Calculated properties

Sr-La-Au compound SrLaAu$_{4}$ in Imm2, #44 by r²SCAN -> cell volume per atom 24.9 Å³/atom
sodium zinc tin selenide (Na$_{2}$ZnSnSe$_{4}$) in C2, #5 by HSE06 -> calculated min. direct gap 2.25 eV
ordered Mg$_{0.75}$Hg$_{0.25}$Pt in P4/mmm, #123 by r²SCAN -> mass density 13.67 g/cm3, energy above the lowest-energy combination of other phases 45 meV per atom, cohesive energy 4.23 eV per atom, D(E$_{F}$) 0.23 per eV per atom
Ti2MoIr in Fm-3m by r²SCAN -> net spin moment 0.00 μ_B/atom
sodium scandium iridium oxide (Na$_{3}$ScIr$_{2}$O$_{9}$) in C2/c, #15 by r²SCAN -> largest site-resolved magnetic moment 0.92 μ_B, net magnetization 0.00 T, energy advantage of parallel spin alignment over the best alternative arrangement -146 meV per magnetic atom
Ti$_{2}$VCN$_{2}$ in I4mm, #107 by SevenNet-l3i5 (machine-learned potential) -> Hill shear modulus 142.8 GPa, Young's modulus E in the Hill approximation 362.5 GPa, single-crystal elastic constant C11 404.2 GPa, single-crystal elastic constant C12 173.5 GPa, single-crystal elastic constant C13 161.7 GPa, single-crystal elastic constant C33 585.0 GPa
fersmite (calcium metaniobate), temperature: 300 by r²SCAN -> r2SCAN Boltzmann-transport lattice thermal conductivity κ$_{l}$ along the best-conducting direction at room temperature 5.60 W/(m K), directionally averaged lattice thermal conductivity κ$_{l}$ at room temperature for a monoisotopic composition (Peierls–Boltzmann equation, r2SCAN) 3.85 W/(m K), four-phonon (4ph) share of scattering among the phonons responsible for heat transport at room temperature from the Peierls–Boltzmann equation in r2SCAN 8 %, phonon mean-free-path at a normalised accumulated thermal conductivity of 0.5 at room temperature (Peierls–Boltzmann equation, r²SCAN) 17.2 nm
barium iridium arsenide (BaIr$_{2}$As$_{2}$) in I4/mmm, #139 by r²SCAN -> formation enthalpy -0.75 eV per atom
LuMg$_{2}$SbO$_{6}$ in R3, #146 by HSE06 -> calculated energy gap 5.10 eV
Mg$_{3}$Pd$_{3}$GeSb$_{2}$ in Imm2, #44, wavelength: 633, thickness: 10 by PBEsol, for the best-conducting or the mean polarisation -> lowest plasmon energy ħω_p (highest-conductivity or averaged polarization) 2.19 eV
AlB2P2As in I-4m2 by WC (remark: without LO-TO splitting) -> highest phonon wavenumber at q = 0 (without LO–TO splitting) 693 cm-1
Th$_{2}$N$_{2}$S in P-3m1, #164 by r2SCAN+rVV10 -> formation enthalpy -2.31 eV per atom
Zr$_{2}$Mo$_{2}$CN in I-4m2, #119 by PBEsol -> density of states within about 0.2 eV of the Fermi energy 0.785 states/eV per atom, Hill shear modulus 80.58 GPa, Young's modulus E in the Hill approximation 210.9 GPa, single-crystal elastic constant C11 371.5 GPa, single-crystal elastic constant C12 120.7 GPa, single-crystal elastic constant C13 136.0 GPa
La-Au-Ga compound LaAuGa$_{2}$ in Cmcm, #63 by r2SCAN+rVV10 -> mass density 9.09 g/cm3, energy above the lowest-energy combination of other phases 44 meV per atom, cohesive energy 4.28 eV per atom, D(E$_{F}$) 0.50 per eV per atom
potassium palladium bromide (KPd$_{2}$Br$_{5}$) in Fdd2, #43 by r2SCAN+rVV10 -> calculated min. direct gap 1.13 eV
P2NBrCl6 in C2/c by r2SCAN+D4 -> net spin moment 0.00 μ_B/atom
zinc-blende ZnSe in F-43m, -1% biaxial strain in the (001) plane by PBEsol -> cell volume per atom 22.1 Å³/atom [measured: unstrained ZnSe (F-43m): volume 22.76 Å³/atom (diffraction)]
titanium molybdenum nitride (TiMoN$_{2}$) in P-6m2, #187 by r²SCAN (remark: doubtful) -> Drude ħω_p (c-axis component) 1.347 eV
PdP$_{4}$S$_{5}$ in Pbca, #61 by r2SCAN+rVV10 -> cell volume per atom 24.9 Å³/atom
Li-Ni-Bi compound LiNiBi in F-43m, #216 by r²SCAN -> net spin moment 0.00 μ_B/atom
Sr$_{5}$CaGe$_{2}$H$_{4}$ in Amm2, #38 by r2SCANh -> calculated min. direct gap 1.03 eV, mass density 3.53 g/cm3, energy above the lowest-energy combination of other phases 59 meV per atom
Ga$_{2}$AlP$_{2}$As in P3m1, #156 by PBEsol -> formation enthalpy -0.41 eV per atom
samarium manganese silicide (SmMnSi) in P4/nmm, #129 by r²SCAN -> mass density 6.38 g/cm3, energy above the lowest-energy combination of other phases -56 meV per atom, D(E$_{F}$) 0.27 per eV per atom
fcc iridium, (001)-plane biaxial strain: +1.5% by PET-OMat-S (machine-learned potential) -> elastic strain energy 11.85 meV per atom, mean in-plane stress σ$_{∥}$ (positive = tensile) 8.538 GPa
potassium nickel fluoride (KNi$_{2}$F$_{8}$) in P-1, #2 by r2SCAN+rVV10 -> calculated energy gap 0.20 eV
potassium metaborate (KBO$_{2}$) in I-42d, #122 by r²SCAN -> cell volume per atom 10.0 Å³/atom [measured: KBO2 (R-3c): volume 14.37 Å³/atom (diffraction)]
Na$_{2}$Mn(SO$_{4}$)F$_{2}$ in P-1, #2 by r²SCAN -> mass density 3.02 g/cm3, energy above the lowest-energy combination of other phases 15 meV per atom, cohesive energy 4.38 eV per atom
Sr2BiScO6 in R-3 by r2SCAN, of the electrons alone, at long wavelengths -> refractive index 2.095, birefringence 0.023
Na$_{6}$Ni$_{5}$Mn$_{6}$O$_{21}$(O$_{2}$) in P1, #1 by r2SCAN+U -> cell volume per atom 11.3 Å³/atom
Nb$_{2}$PTe$_{2}$ in R-3m, #166, wavelength: 633, thickness: 10 by r2SCAN+rVV10, from the optical spectrum -> intraband plasma frequency 3.46 eV
BaMo$_{3}$O$_{3}$N$_{2}$ in P-4m2, #115 by r²SCAN -> formation enthalpy -1.66 eV per atom
Ni3Si7P10 in Cm by r²SCAN -> formation enthalpy -0.29 eV per atom